- AlAsSiS (space group P3m1): MACE-MPA-0+D3(BJ) (machine-learned potential) volume per atom 22.5 Å^3/atom
- BiCaSrSbO6 (space group P222): DFT-r2SCAN volume per atom 14.4 Å^3/atom
- InY3S6 (space group Pnnm): DFT-r2SCAN volume per atom 21.4 Å^3/atom
- Cu3Mo (space group Pmmn): DFT-r2SCAN volume per atom 12.6 Å^3/atom
- TiSn2Te6 (space group C2/m): rVV10 volume per atom 31.8 Å^3/atom
- Pd12Ca2Si7 (space group P-3): DFT-r2SCAN volume per atom 15.6 Å^3/atom
- PtSr3N2S2 (space group Cm): DFT-r2SCAN volume per atom 25.8 Å^3/atom
- ZnCu2Pt9 (space group P4/mmm): DFT-r2SCAN volume per atom 14.5 Å^3/atom
- MoWTaAg (space group Cmm2): PET-OMat-S (machine-learned potential) volume per atom 16.8 Å^3/atom
- zinc-blende GaN (space group F-43m), -3% biaxial strain in the (110) plane: PET-MAD-S 1.6 (machine-learned potential) volume per atom 10.9 Å^3/atom [expt.: unstrained GaN (P63mc): volume = 11.52 Å³/atom (diffraction)]
- NiSnF6 (space group R-3), at 5 GPa: r2SCAN+rVV10 volume per atom 11.3 Å^3/atom [expt.: NiSnF6 (R-3) at ambient pressure: volume = 13.18 Å³/atom (diffraction)]
- In5GaAs2Bi4 (space group C2): DFT (LDA) volume per atom 32.3 Å^3/atom
- AgRh7 (space group Fm-3m), -1.2% biaxial strain in the (001) plane: PET-MAD-S 1.6 (machine-learned potential) volume per atom 13.9 Å^3/atom
- Zr3Se5Te (space group R3), -1.5% biaxial strain in the (0001) plane: r2SCAN+D3(BJ) volume per atom 26.0 Å^3/atom
- Pb2CaBa3O6 (space group P-3m1): DFT-r2SCAN volume per atom 19.6 Å^3/atom
- C10H6Cl4CuF2N2 (space group P-1): r2SCAN+rVV10 volume per atom 13.0 Å^3/atom